formula; space group; system; functional; remark; result; experiment
orthorhombic ScGdO3; -; +3% [100] uniaxial strain; HSE06; without LO-TO splitting; highest optical phonon frequency at Γ 654 1/cm; unstrained ScGdO3 (Pnma): highest zone-centre phonon 669 cm⁻¹ (single crystal, polarized Raman scattering at room temperature)
PtFeMo2; P4/mmm, tetragonal; -; r²SCAN; -; "absorptive part of the interband relative permittivity at 3 eV 26; absorptive part of the interband relative permittivity at 5 eV 11"; -
pekovite (SrSi2B2O8); -; -; HSE06; -; computed Eg 7.5 eV; -
Sr2OIBr; Ima2, orthorhombic; -; SevenNet-l3i5+D3(BJ) (machine-learned potential); -; volume per atom 29 Å³ per atom; -
MgIn2Al; P4mm; -; r²SCAN; -; "R at λ = 450 nm 91 %; R at λ = 550 nm 91 %; R at λ = 633 nm 91 %; R at λ = 650 nm 91 %"; -
Ca2B2O5; P21/c, monoclinic; T/K = 300; r²SCAN; -; "cubic anharmonic force as a percentage of the harmonic force at classical thermal displacements 14; four-phonon share of heat-carrying phonon scattering in per cent 16; percentage contribution of tunneling to thermal conductivity 15"; -
Zn2Cu4Mg3; C2/m, monoclinic; -; r²SCAN; -; volume per atom 15 Å³ per atom; -
In2Pt3; P63/mmc, hexagonal; Ga on the In site (GaIn) (site 2 of 3), 1 out of 16; PBEsol; -; electronic density of states near the Fermi level (within about 0.4 eV) 0.215 states/eV per atom; -
TiRu3O8; Immm; -; r²SCAN; -; "elastic stiffness constant C44 35.6 GPa; elastic stiffness constant C55 113 GPa; elastic stiffness constant C66 121 GPa"; -
RhFe3Cd2O8; R-3m, rhombohedral; -; r2SCAN+U; -; "oxygen evolution overpotential η 0.75 V; ΔG(OH* → O*) 1.98 eV; ΔG_OH* 1.10 eV"; -
Ga2Ir2FeTi2Mg; P-4m2, tetragonal; -; r²SCAN; -; "shear modulus 67.7 GPa; E 179 GPa; Poisson's ratio ν 0.32; mass density 10.1 g/cm3; bulk modulus 170 GPa; universal elastic anisotropy (AU) 2.5"; -
BaAg4Cu3F12; Im-3; -; r2SCAN+U; -; "mean Bader charge on silver atoms 0.79 e; mean Bader charge on barium atoms 1.74 e; mean Bader charge on copper atoms 1.36 e; mean Bader charge on fluorine atoms -0.75 e"; -
Sn4IrRuMg2; Amm2, orthorhombic; -; r²SCAN; -; "number of electrons in occupied 5p states per Sn atom 2.9; occupied Sn 5p band center relative to the Fermi level -3.57 eV"; -
AlCuSTe; Ama2, orthorhombic; -; MACE-MPA-0 (machine-learned potential); -; "transverse sound velocity vt of the polycrystalline aggregate 2.094 km s⁻¹; Debye temperature from elastic constants 245.3 K"; -
MnKAs; P4/nmm, tetragonal; -; r2SCAN+rVV10; -; "distance to the convex hull 0.0 meV per atom; cohesive energy of the solid 3.17 eV atom⁻¹; mass density 3.86 g/cm3"; -
Ta6C3N; R3, rhombohedral; neutral C vacancy defect (VC), lattice site 3a (0 0 0.91), μ_C at the C-rich limit; r²SCAN; -; "E_f (unrelaxed) 1.35 eV; total magnetic moment change ΔM 0.0 μB"; -